Calculated properties

Within r²SCAN, WIn$_{2}$O$_{6}$ (space group P4$_{2}$/mnm) is found to have a mass per unit volume of 7.62 g/cm^3, an energy relative to competing phases of 22 meV per atom and a cohesive energy of 5.35 eV atom⁻¹.
K$_{5}$IO$_{6}$ (space group Cm) was studied in r²SCAN, where its mass per unit volume equals 3.38 g/cm^3, its energy relative to competing phases equals -102 meV per atom and its cohesive energy equals 3.25 eV atom⁻¹.
Within GGA-PBE, Cu$_{2}$Rb$_{6}$F$_{9}$ (space group Cm) is found to have a mass per unit volume of 3.59 g/cm^3, an energy relative to competing phases of 60 meV per atom and a cohesive energy of 3.58 eV atom⁻¹.
Rb6Po2S (space group P-62m) was studied in r²SCAN+rVV10, where its mass per unit volume equals 4.17 g/cm^3, its energy relative to competing phases equals 11 meV per atom and its cohesive energy equals 2.55 eV atom⁻¹.
Within GGA-PBE, NiSc (space group Pm-3m) is found to have a mass per unit volume of 5.41 g/cm^3, an energy relative to competing phases of -60 meV per atom, a cohesive energy of 4.95 eV atom⁻¹ and a Fermi-level density of states of 0.70 per eV per atom.
CoNa3H6 (space group No. 225) was studied in GGA-PBE, where its mass per unit volume equals 2.21 g/cm^3 and its cohesive energy equals 2.40 eV atom⁻¹.
Within r²SCAN, CoMnFeTaO6 (space group P1) is found to have a mass per unit volume of 6.83 g/cm^3 and a cohesive energy of 5.87 eV atom⁻¹.
Within GGA-PBE, KCoS2 (space group P4/nmm) is found to have a mass per unit volume of 3.00 g/cm^3, an energy relative to competing phases of 119 meV per atom, a cohesive energy of 3.59 eV atom⁻¹ and a Fermi-level density of states of 0.32 per eV per atom.
Within r²SCAN, Co$_{2}$MgSiC (space group Cmcm) is found to have a mass per unit volume of 5.13 g/cm^3, an energy relative to competing phases of 142 meV per atom, a cohesive energy of 4.76 eV atom⁻¹ and a Fermi-level density of states of 0.37 per eV per atom.
VYBa$_{2}$O$_{6}$ (space group Cmc2$_{1}$) was studied in r²SCAN, where its mass per unit volume equals 4.87 g/cm^3 and its cohesive energy equals 6.18 eV atom⁻¹.
NiLiB (space group Cmcm) (no spin) was studied in r²SCAN, where its mass per unit volume equals 3.79 g/cm^3, its cohesive energy equals 4.28 eV atom⁻¹ and its Fermi-level density of states equals 0.43 per eV per atom.
Within r²SCAN, RbO3Cl (space group R3m) is found to have a mass per unit volume of 3.278 g/cm^3, an avg. NN distance r$_{NN}$ of 1.805 Å, a cell length a of 6.066 Å and an average nearest-neighbor distance at the 3-coordinate Cl site of 1.494 Å. Experimentally, it has a density of 3.19 g/cm³ (given as specific gravity) and a = 6.089, c = 8.174 Å (298 K, X-ray powder diffraction).
Within r²SCAN, GaV (space group P4/mmm) is found to have a mass per unit volume of 6.98 g/cm^3, an energy relative to competing phases of -36 meV per atom, a cohesive energy of 4.06 eV atom⁻¹ and a Fermi-level density of states of 0.50 per eV per atom.
Within r²SCAN, In$_{4}$Pd$_{4}$Ca$_{3}$ (space group I-43m) is found to have a mass per unit volume of 6.27 g/cm^3, an energy relative to competing phases of 111 meV per atom, a cohesive energy of 3.56 eV atom⁻¹ and a Fermi-level density of states of 0.29 per eV per atom.
ScAgCl$_{4}$ (space group P2/c) was studied in r²SCAN+D4, where its mass per unit volume equals 3.40 g/cm^3 and its energy relative to competing phases equals 13 meV per atom.
Zr$_{2}$CsSe$_{6}$ (space group Immm) was studied in r²SCAN, where its mass per unit volume equals 5.38 g/cm^3, its energy relative to competing phases equals 14 meV per atom, its cohesive energy equals 4.39 eV atom⁻¹ and its Fermi-level density of states equals 0.07 per eV per atom.
Within r²SCAN, HgSc3C (space group No. 221) is found to have a mass per unit volume of 6.25 g/cm^3, a cohesive energy of 4.70 eV atom⁻¹ and a Fermi-level density of states of 0.79 per eV per atom.
Hg3GaOF7 (space group P3m1) was studied in r²SCAN+D4, where its mass per unit volume equals 7.42 g/cm^3 and its energy relative to competing phases equals 105 meV per atom.
Within r²SCAN, T2-Mo$_{5}$SiB$_{2}$ (no spin) is found to have a mass per unit volume of 8.74 g/cm^3, a cohesive energy of 6.07 eV atom⁻¹ and a Fermi-level density of states of 0.57 per eV per atom. When Mo5SiB2 (T2, tetragonal D8, I4/mcm) is measured, the density is 8.8 g/cm³.
Fe$_{2}$Ca$_{3}$O$_{5}$ (space group P1) was studied in r²SCAN+U, where its mass per unit volume equals 4.20 g/cm^3 and its energy relative to competing phases equals 48 meV per atom.
WLaBaCsO$_{6}$ (space group R3) was studied in r²SCAN, where its mass per unit volume equals 7.02 g/cm^3, its energy relative to competing phases equals 64 meV per atom and its cohesive energy equals 6.03 eV atom⁻¹.
CsCO$_{2}$N$_{4}$ (space group P-1) was studied in r²SCAN, where its mass per unit volume equals 3.16 g/cm^3 and its cohesive energy equals 4.32 eV atom⁻¹.
Within r²SCAN+rVV10, CsCr2F6 (space group P212121) is found to have a mass per unit volume of 4.29 g/cm^3, an energy relative to competing phases of 4 meV per atom and a cohesive energy of 4.57 eV atom⁻¹.
PtScGe (space group Pnma) was studied in r²SCAN, where its mass per unit volume equals 9.97 g/cm^3, its cohesive energy equals 5.68 eV atom⁻¹ and its Fermi-level density of states equals 0.366 per eV per atom.